Computed values

We ran HSE06 on SrCaU2O8 (C2/m) and found that its computed energy band gap is 3.64 eV.

We ran HSEsol on Cu4As (I4/m) and found that its computed energy band gap is 0.00 eV.

We ran r²SCAN+D3(BJ) on a freestanding sheet of HfSn2S3Se3 (R3) (2 layers) and found that its computed energy band gap is 0.66 eV.

We ran HSE06 on In4Ga3N3As4 (R3m) and found that its computed energy band gap is 0.00 eV.

We ran HSE06 on C6H5O4N3 (P-1) and found that its computed energy band gap is 3.25 eV.

When the YZrP2(10-10) surface (R-3m) (8.8 Å film) is calculated with r²SCAN+D3(BJ), the computed energy band gap is 0.00 eV.

We ran HSE06 on Cs2P2S6 (Immm) and found that its computed energy band gap is 2.91 eV.

When VSnSe2Te2 (P2/m) is calculated with optB88-vdW (remark: not the ground state), the computed energy band gap is 0.00 eV.

We ran r²SCAN on CaTi5O11 (Pnma) and found that its computed energy band gap is 3.02 eV.

As measured, CdGeP2 (I-42d) has a band gap of 1.7 eV (single crystal, absorption edge and electroreflectance). We ran HSE06 on chalcopyrite cadmium germanium phosphide (I-42d) and found that its computed energy band gap is 1.67 eV.

We ran HSE06 on Tm(SeO3)Cl (Pnma) (remark: 4f levels left out) and found that its computed energy band gap is 6.01 eV.

When LaCoSi (P2_1/c) is calculated with r²SCAN, the computed energy band gap is 0.00 eV.

We ran TASK on BeHgGe2P4 (I-4) and found that its computed energy band gap is 1.46 eV.

We ran GGA-PBEsol on HfTi3C2N2 (P4mm) and found that its computed energy band gap is 0.00 eV.

We ran HSE06 on TiAgZn6 (P4/mmm) and found that its computed energy band gap is 0.00 eV.

When La2Pd2O5 (P42/m) is calculated with HSE06, the computed energy band gap is 2.87 eV.